Computed values

1. Ba2CuPdO4 (barium copper palladium oxide) in P2_1/m: r2SCAN volume per atom 16.9 Å^3/atom
2. cubic CsPbF3 in Pm-3m, at 2 GPa: PBE calculated direct gap Eg,dir 2.769 eV
3. Sc2Fe3Ga intermetallic in P6_3/mmc: r²SCAN+rVV10 volume per atom 15.0 Å^3/atom
4. Hf2CuAl intermetallic in Fm-3m: r2SCAN average band velocity magnitude at EF 3.089 10⁵ m/s, ħω_p (directional average) 2.629 eV, directionally averaged resistivity–mean free path product 27.66 10⁻¹⁶ Ω m²
5. Ba2MoWO8 (barium molybdenum tungsten oxide) in I-4: HSE06@PBE calculated bandgap 5.93 eV
6. lithium tetrafluoroberyllate in R-3: DD-r²SCANH calculated bandgap 14.66 eV
7. CsNdTe2 (cesium neodymium telluride) in R-3m: HSE06 largest on-site spin moment 2.878 μB
8. Cu2O in Fd-3m: HSE06 formation energy from the elements -0.42 eV/atom [expt.: Cu2O (cuprite, Pn-3m): formation enthalpy = -168.6 kJ/mol (298 K)]
9. LaIrSi3 (lanthanum iridium silicide) in I4mm: PET-OMAD-S (machine-learned potential) formation energy from the elements -0.89 eV/atom
10. Na2LiAuSe2 in Ibam: HSE06 calculated bandgap 3.04 eV
11. Sc2InN3 (scandium indium nitride) in I4/mmm, +1.5% biaxial strain in the (001) plane, other dimensions held: PBE0 calculated direct gap Eg,dir 2.368 eV
12. rock-salt ScN in Fm-3m, +1% uniaxial strain along [001]: PBEsol calculated bandgap 0.00 eV [expt.: unstrained ScN (Fm-3m): band gap = 0.9 eV]
13. HfPtSi (hafnium platinum silicide) in Pnma: AM05 formation energy from the elements -1.19 eV/atom
14. ZrWTi2Ge4 (zirconium tungsten titanium germanide) in I-4m2: PET-MAD-S 1.6 (machine-learned potential) volume per atom 17.7 Å^3/atom
15. Cs2LiAcBr6 (cesium lithium actinium bromide) in Fm-3m: r²SCAN+rVV10 (remark: without LO-TO splitting) highest phonon wavenumber at q = 0 (without LO–TO splitting) 227 cm-1
16. TlSbS2 in P21/m: HSE06 volume per atom 27.2 Å^3/atom [expt.: TlSbS2 (P-1): volume = 26.66 Å³/atom (diffraction)]
17. Be7SiN6 in Cm: r2SCAN ρ 2.87 g cm⁻³, decomposition energy (negative if stable) 36 meV/atom, cohesive energy (E_coh) 5.52 eV/atom
18. NbMo2Al intermetallic in P4/mmm: SevenNet-0 (machine-learned potential) (remark: doubtful: it relaxed to a cell whose proportions differ from the given one's by over 8%) elastic stiffness c44 42.72 GPa, Poisson's ratio (Voigt–Reuss–Hill average) 0.401, longitudinal sound speed in the polycrystalline material 5.458 km/s, vt (polycrystal) 2.220 km/s, elastic Debye temperature θD 294.4 K
19. BaMn3P3 (barium manganese phosphide) in Pmm2: r2SCAN ρ 4.43 g cm⁻³, decomposition energy (negative if stable) 176 meV/atom, cohesive energy (E_coh) 3.86 eV/atom, total DOS at the Fermi energy 0.26 per eV per atom
20. ordered MoS1.5Se0.5 in P3m1, -2% uniaxial strain along [0001]: GFN1-xTB (tight binding) (remark: doubtful: it relaxed to a cell whose proportions differ from the given one's by over 8%) calculated bandgap 0.71 eV [expt.: MoS1.5Se0.5 (alloy, P63/mmc): optical gap = 1.79 eV (1 layer, photoluminescence)]
21. CrGe2O6 in Pmn2_1: r²SCAN+U ρ 5.77 g cm⁻³, decomposition energy (negative if stable) 10 meV/atom, total DOS at the Fermi energy 0.06 per eV per atom
22. GaBaSiH in P-3m1: r²SCAN+D3 ρ 4.78 g cm⁻³, decomposition energy (negative if stable) 12 meV/atom
23. LaCCl in C2/m: r2SCAN formation energy from the elements -1.51 eV/atom
24. AlBP2 in R3m, +1.6% uniaxial strain along [0001]: PBEsol (remark: without LO-TO splitting) highest phonon wavenumber at q = 0 (without LO–TO splitting) 689 cm-1
25. ordered W0.6Mo0.4Cl3 in C2/m: r²SCAN+U+rVV10 ρ 4.39 g cm⁻³, decomposition energy (negative if stable) 0 meV/atom
26. BaSnH (barium tin hydride) in Cmcm: r2SCAN total magnetic moment per atom 0.00 Bohr magnetons per atom
27. MoPO4 in P4_122: r²SCAN+U largest atomic magnetic moment 1.64 μB, spontaneous magnetization 0.00 T
28. NaOsO3 in R-3c, species: O2: r2SCAN reaction energy for O2 evolution 3.55 eV per molecule, first-step weight loss due to O2 release 10.2 %
29. MnThSiO in P4/nmm: r2SCAN volume per atom 17.3 Å^3/atom
30. Tl2SrF4 (thallium strontium fluoride) in I4/mmm: HSE06, of the electrons alone, at long wavelengths double refraction 0.030, refr. index 1.680
31. Sr2GeO4 in P21/c: r2SCAN ρ 4.96 g cm⁻³, decomposition energy (negative if stable) -51 meV/atom, cohesive energy (E_coh) 5.44 eV/atom
32. ordered Ta0.2Nb0.8N in P-6m2, W_Ta center, 1 in 4: optB88-vdW (remark: doubtful: it includes the strain energy of another functional's geometry) substitution energy 1.50 eV